Simulation summary

## C2PdRb2 (space group P-3m1)
DFT-PBEsol results
C33: 253.0 GPa
C44: 4.97 GPa
VRH Poisson's ratio: 0.314

## Zr3Pt2Ga (space group Fd-3m)
DFT-r2SCAN results
ρ: 10.78 g/cc
signed distance to the hull of all other phases (positive above): 170 meV atom⁻¹
energy of cohesion: 6.09 eV atom⁻¹
N(E_F): 0.79 per eV per atom

## CN5Ta2W4 (space group Cm)
DFT-r2SCAN results
electronic DOS in a window of about ±0.4 eV centered on the Fermi energy: 0.391 states/eV per atom

## α-cesium tin bromide
the Wannier-Mott model (on r2SCAN's masses and permittivity) results
Wannier-Mott exciton radius: 116.2 Å
Wannier–Mott exciton Rydberg energy Ry*: 0.009 eV

## B1 lithium chloride
DFT-PBEsol results
polycrystalline shear modulus in the Voigt-Reuss-Hill approximation: 23.88 GPa
isotropic Young's modulus in the Voigt–Reuss–Hill (VRH) scheme: 58.47 GPa
C11: 64.04 GPa
C12: 21.02 GPa
C44: 25.60 GPa
VRH Poisson's ratio: 0.224
expt.: shear modulus = 20.04 GPa (rock salt, 300 K, Hill average of single-crystal constants, ultrasonic pulse), Young's modulus = 47.97 GPa (NaCl structure, polycrystal, 298 K, Voigt-Reuss-Hill average of single-crystal constants, from single-crystal elastic constants), C11 = 49.4 GPa (single crystal, 300 K), C12 = 23.1 GPa (single crystal, 295 K), C44 = 25 GPa (cubic, 298 K), Poisson's ratio = 0.248 (NaCl structure, polycrystal, 298 K, Voigt-Reuss-Hill average of single-crystal constants, from single-crystal elastic constants)

## BiI2S2Sb (space group Pmn2_1), uniaxial [100] strain of +1.5%
PBE+D3(BJ) results
volume per atom: 29 Å³/atom

## CrF6PdRb (space group F-43m), element: Pd
r2SCAN+U+V results
average linear-response Hubbard U (r2SCAN): 5.00 eV
average intersite interaction V with the ligands from r2SCAN linear-response theory: 1.43 eV

## KBe2H5 (space group P321)
a learned potential, harmonic, on a structure that the potential relaxed and DFT didn't results
minimum optical mode frequency at Γ from a machine-learning force field (MLFF, imaginary modes negative): 63 1/cm
MLIP highest zone-center phonon frequency without the non-analytical correction: 1991 1/cm
lowest phonon frequency at cell-doubling wavevectors from a machine-learning potential (negative if imaginary): -47 1/cm
imaginary soft-mode frequency from an ML potential (most negative value, 0 if none): -54 1/cm
highest phonon wavenumber calculated with a machine-learning force field: 2058 1/cm

## Na2TaNbO6 (space group R3)
MACE-MPA-0 (machine-learned potential) results
volume per atom: 12 Å³/atom

## Ge2Al2S5 (space group P-3m1), sheet, 2 layers
DFT (LDA) results
calculated band gap E_g: 0.0 eV

## Ag2Nb4O11 (space group C2/m)
DFT-PBEsol results
lowest optical phonon frequency at Γ (imaginary shown as negative): 55.54 1/cm

## BaO2STi (space group P4mm)
DFT-r2SCAN results
net spin moment: 0.0 μ_B/atom

## rutile ZnF2 (space group P42/mnm), at 16 GPa
DFT-HSE06 results
calculated min. direct gap: 6.237 eV
expt.: ZnF2 (P42/mnm) at ambient pressure: band gap = 7.0 eV

## strontium disulfate (SrS2O7) (space group C2/c)
DFT-PBE results
ρ: 2.52 g/cc
signed distance to the hull of all other phases (positive above): 22 meV atom⁻¹
energy of cohesion: 4.73 eV atom⁻¹

## magnesium antimonide (Mg3Sb2) (space group P-3m1), uniaxial [11-20] strain of -2%
DFT-PBEsol results
lowest optical phonon frequency at Γ (imaginary shown as negative): 75.05 1/cm

## Al2As3In (space group P3m1), in the unit cell of InAl2Sb3
DFT-HSE06 results
calculated min. direct gap: 0.198 eV

## ordered In0.75Ga0.25Te, 2D sheet, strained +3% along both in-plane axes
DFT-HSE06 results
calculated band gap E_g: 1.4 eV

## NaCl-type scandium monosulfide, uniaxial [001] strain of +1.6%
DFT-r2SCAN results
ab-plane ρ × λ: 8.517 10⁻¹⁶ Ω m²
ρλ product along [001]: 8.935 10⁻¹⁶ Ω m²
energy relative to the unstrained structure: 3.150 meV atom⁻¹
σ_uniaxial (tensile > 0): 3.494 GPa

## Ni7O8 (space group C2/m)
r2SCAN+U results
site magnetic moment (max.): 1.68 μB
absolute DOS spin polarization at E_F: 100 %
energy of the lowest non-ferromagnetic order relative to the ferromagnetic state: -34 meV per magnetic atom

## B2 GaRu
DFT-r2SCAN results
lowest principal plasma energy: 7.60 eV
α_sol (flat surface): 35 %
Q_LSP (−ε′/ε″) at 633 nm: 0.00
633 nm reflectivity: 27 %
T_vis (daylight, 10 nm thick film): 49 %
reflectance contrast between polarisations at 633 nm: 0 points

## InAs subjected to a strain of +1.2%
VASP (mBJ) results
base-10 logarithm of the direct electron Auger coefficient: -26.88 cm⁶/s
log₁₀ of the direct h-h-e Auger–Meitner coefficient C_p: -27.81 cm⁶/s
energy of the lowest X or L valley above the Γ valley: 1.05 eV

## cubic barium fluoride (space group Fm-3m), uniaxial [001] strain of -1.2%
PET-OMat-S+D3(BJ) (machine-learned potential) results
energy relative to the unstrained structure: 0.611 meV atom⁻¹
σ_uniaxial (tensile > 0): -0.806 GPa

## Ruddlesden-Popper strontium orthotitanate
PET-MAD-S 1.6 (machine-learned potential) results
average κ_L at 300 K: 5.904 W/mK
lattice thermal conductivity κ_⊥ (normal to c) at 300 K: 6.745 W/mK
lattice contribution to the c-axis thermal conductivity at 300 K: 4.223 W/mK
mean phonon thermal conductivity κ_ph at 300 K, excluding phonon-isotope scattering: 5.923 W/mK
expt.: Sr2TiO4 (I4/mmm): thermal conductivity = 2.9 W/(m K) (film, 200 nm, along c, 295 K, time-domain thermoreflectance)

## Al2BaPd2 (space group I4/mmm), wavelength: 633, thickness: 10
DFT-PBEsol results
chroma in the L*a*b* color space: 21
α_sol (flat surface): 29 %
T_vis (daylight, 10 nm thick film): 41 %
width of the photon-energy interval showing hyperbolic behaviour: 0.00 eV
reflectance contrast between polarisations at 633 nm: 2 points